Calculated properties

compound, space group, system, theory, remark, result, observed
CdSnAsP, "R3m, #160", 300 K, r2SCAN+rVV10, "metallic, and in good metals electrons carry most of the heat; the lattice part leaves out scattering by electrons, so may be too high", κL 9.9 W m-1 K-1; κL (isotopically pure) 10 W m-1 K-1; lattice thermal conductivity κL for 100 nm grains 4.4 W m-1 K-1; lattice heat diffusivity 6.9 mm²/s; constant-volume volumetric heat capacity ρc_v 1.44 MJ/(m³ K); heat-capacity-weighted anharmonic phonon linewidth as a percentage of frequency 1.1, -
WPd₁₂, "Im3̄, #204", -, r²SCAN, -, principal component of the electric field gradient at the tungsten site 0.00 ×10²¹ V/m²; principal component of the electric field gradient at the palladium site 7.70 ×10²¹ V/m²; ηQ(Pd) 0.06; abs(CQ) for Pd 123 MHz; highest-frequency Pd NQR line 36.8 MHz, -
Ba2Ni2In3, C2/m, -, r²SCAN, -, second-order elastic constant C11 73.5 GPa; second-order elastic constant C12 33.8 GPa; second-order elastic constant C13 26.0 GPa; second-order elastic constant C22 83.8 GPa; second-order elastic constant C23 49.5 GPa; second-order elastic constant C33 75.2 GPa, -
"C2/c Li3TaO4(001) on F-43m InP(110), fit 2", -, -, r2SCAN+rVV10 with HSE06 band edges, -, valence-band offset (Li₃TaO₄ minus InP) -2.43 eV; conduction-band offset (Li₃TaO₄ minus InP) 2.34 eV, -
TaCoRh, "C2/m, #12", -, PET-OMat-S (machine-learned potential), without LO-TO splitting, highest-frequency Γ mode without LO–TO splitting 245 cm⁻¹, -
K₄LiCe₃Se₈, "R3̄m, #166", -, r2SCAN+rVV10, -, Fermi-level DOS projected onto Ce 5d orbitals (per eV per Ce atom) 0.005; Fermi-level DOS projected onto Ce 4f orbitals (per eV per Ce atom) 4.88; Fermi-level DOS projected onto Se 4p orbitals (per eV per Se atom) 0.004, -
PtInF₆, "P1̄, #2", -, r²SCAN, -, second-order elastic constant C44 43.1 GPa; second-order elastic constant C55 31.8 GPa; second-order elastic constant C66 24.5 GPa; second-order elastic constant C14 17.6 GPa; second-order elastic constant C15 4.6 GPa; second-order elastic constant C16 4.2 GPa, -
BaCuScS3, Cmcm, K on Ba's site, r2SCAN with HSE06 band edges, -, (0/−1) charge transition level above the VBM 0.03 eV; (0/−1) charge transition level below the CBM 1.74 eV, -
Ti2Cu, I4/mmm, -, r²SCAN, without LO-TO splitting, highest-frequency Γ mode without LO–TO splitting 299 cm⁻¹, -
corundum-type V2O3, R-3c, +3% uniaxial strain along [11-20], PBEsol, -, calculated energy band gap 0.00 eV, unstrained V2O3 (phase not stated): band gap 0.66 eV (low-temperature insulating phase)
Zn₃Ga₂Cr₁₂S₂₄, "I4̄m2, #119", -, r²SCAN, -, width of the fully spin-polarized energy window below the VBM 0.34 eV; E_CBM(opposite spin) − E_CBM 0.33 eV, -
K₂CuP₂O₇, "P4̄2₁m, #113", -, r2SCAN+U, -, average volume per atom 14.9 A^3/atom, "volume 14.76 Å³/atom (100 K, diffraction)"
Ta₆CuP₂, "P6̄2m, #189", -, LDA, -, formation energy from the elements -0.40 eV per atom, -
Hf₅Rh₆In, "Immm, #71", -, r²SCAN, -, average imaginary part of the interband relative permittivity (800–2500 nm) 34, -
Ti(1 1 1) surface, "Fmmm, #69", Ti termination above Ti, r²SCAN, -, WF 4.34 eV, "Ti (hcp, P63/mmc): work function 4.33 eV"
amorphous Hf₀.₆Si₀.₄O₂ deposited on 4H-SiC, -, -, r2SCAN with hybrid band edges, a learned potential made the glass; this method failed a lab check: barrier for electrons, "conduction band offset (CBO, Hf₀.₆Si₀.₄O₂ minus 4H-SiC) 1.78 eV", -
Sc6AlAs2Se3, C2/m, -, r²SCAN, -, lightness (L*) 66; CIE 1976 a* coordinate 2; yellowness (b*) 5; colour coordinate C* (CIELAB) 6, -
CdZn₂S₂Se, "C222, #21", biaxially strained by +1.5% in the (001) plane, Stillinger-Weber (force field), doubtful: it relaxed to a cell whose proportions differ from the given one's by over 8%, lowest zone-centre optic mode frequency (negative when imaginary) 62.70 cm⁻¹, -
HoBe₃As₃, "R3̄, #148", -, HSE06, 4f levels left out, calculated minimum direct band gap 1.51 eV, -
La₂GaAl₂Ge, "P6̄m2, #187", -, PBEsol, -, lowest zone-centre optic mode frequency (negative when imaginary) 44.54 cm⁻¹, -
TaCr₂InB₄, "Pmmm, #47", -, r²SCAN, -, formation energy from the elements -0.31 eV per atom, -
Sc(TeO₃)F, "Pnna, #52", electron trapped by its own lattice distortion, r²SCAN, -, trapping energy 0.76 eV; depth of the level below the bottom of the conduction band 3.09 eV; structural distortion energy ΔE_dist 2.33 eV; hopping barrier 0.37 eV, -
Ge₂Si, "I4₁/amd, #141", biaxially strained by +2% in the (110) plane, HSE06, -, calculated minimum direct band gap 1.045 eV, -
Rb2CuBr5, I4mm, (112) surface, r2SCAN+rVV10, may be polar, surface formation energy 0.19 J m-2, -